Computed values

compound & space group & system & functional & electronic heat capacity coefficient γ [mJ/(mol K²)] & experimental value \\
\hline
NbGe2 & P6422 & - & PBEsol+DMFT & 4.029 & Sommerfeld coefficient 7.35 mJ/(mol K²) (by heat capacity, on a single crystal) \\
VWAl intermetallic & P3m1 & (11$\bar{2}$0)-oriented surface, t$_{film}$ = 4.3 Å & PBEsol+DMFT & 7.320 & - \\
cobalt aluminum silicide Co$_2$AlSi & Fm$\bar{3}$m & biaxial ε$_∥$ = +1.6%, (110) plane & PBEsol+DMFT & 22.324 & - \\
MoPt$_2$Cu intermetallic & P4/mmm & (110)-oriented surface, t$_{film}$ = 5.8 Å & PBEsol+DMFT & 7.936 & - \\
Ta$_2$MoOs intermetallic & Fm$\bar{3}$m & - & PBEsol+DMFT & 3.296 & - \\
hafnium titanium germanide HfTiGe$_4$ & Amm2 & biaxial ε$_∥$ = +2.4%, (001) plane & PBEsol+DMFT & 5.082 & - \\
Fe$_3$CoMn$_2$ intermetallic & P4/mmm & under 10 GPa pressure & PBEsol+DMFT & 36.030 & - \\
tantalum niobium boride TaNb$_2$B$_4$ & Immm & - & PBEsol+DMFT & 4.788 & - \\
NbTa$_2$Fe$_3$ intermetallic & P4/mmm & - & PBEsol+DMFT & 59.880 & - \\
γ-MoC & P-6m2 & +2% biaxial strain in the (10-10) plane & PBEsol+DMFT & 1.064 & unstrained MoC (phase not stated): Sommerfeld coefficient 4.4 mJ/(mol K²) (nearly stoichiometric, composition closest to 1:1) \\
FeCo$_3$Ni$_2$ intermetallic & Amm2 & - & PBEsol+DMFT & 97.32 & - \\
CoC (cobalt monocarbide) & Fm$\bar{3}$m & - & PBEsol+DMFT & 5.974 & - \\
full-Heusler TiCo$_2$Ga & - & (001) in-plane biaxial strain of +4.5%, no out-of-plane cell relaxation & PBEsol+DMFT & 22.560 & - \\
BaZn$_2$Ni intermetallic & R3m & - & PBEsol+DMFT & 7.372 & - \\
BaVS$_3$ (barium vanadium trisulfide) & - & (110)-oriented film, ca. 11 Å thick & PBEsol+DMFT & 23.360 & - \\
Ti2FeIr2CuGa2 & P-4m2 & -0.5% biaxial strain in the (001) plane & PBEsol+DMFT & 24.832 & - \\
Zr3TiBi4 & P3m1 & - & PBEsol+DMFT & 11.776 & - \\
VPt intermetallic & P4/mmm & - & PBEsol+DMFT & 4.506 & - \\
NbPd intermetallic & P4/mmm & - & PBEsol+DMFT & 4.016 & - \\
Lu2RuAgC & P4/mmm & - & PBEsol+DMFT & 5.795 & - \\
Pt$_2$NiAl$_3$ intermetallic & P$\bar{4}$m2 & under 16 GPa pressure & PBEsol+DMFT & 7.632 & - \\
Ru$_2$Pt$_2$NiAl$_5$ intermetallic & P4/mmm & (110)-oriented surface, t$_{film}$ = 8.6 Å & PBEsol+DMFT & 10.95 & - \\
ruthenium germanide RuGe & Pm$\bar{3}$m & - & PBEsol+DMFT & 0.880 & - \\
TiV$_2$Mo intermetallic & F$\bar{4}$3m & (110)-oriented surface, t$_{film}$ = 4.3 Å & PBEsol+DMFT & 24.592 & - \\
Rh2Al3 & I4/mmm & - & PBEsol+DMFT & 7.150 & - \\
scandium vanadium nitride ScV$_2$N$_3$ & Immm & keeping the ScTi$_2$N$_3$ lattice & PBEsol+DMFT & 18.084 & - \\
ScTiIrNi intermetallic & F$\bar{4}$3m & - & PBEsol+DMFT & 9.652 & - \\
NbRhSb & F-43m & (110) surface, 6.5 Å film & PBEsol+DMFT & 6.444 & - \\
BaSrCu6O8 & Immm & - & PBEsol+DMFT & 49.50 & - \\
strontium palladium phosphide SrPdP & I4$_1$md & (100)-oriented surface, t$_{film}$ = 8.4 Å & PBEsol+DMFT & 5.139 & - \\
HfTi$_3$ intermetallic & Cmcm & - & PBEsol+DMFT & 10.428 & - \\
BaCoSn$_3$ intermetallic & I4mm & +3.6% shear deformation between [110] and [001] & PBEsol+DMFT & 7.350 & - \\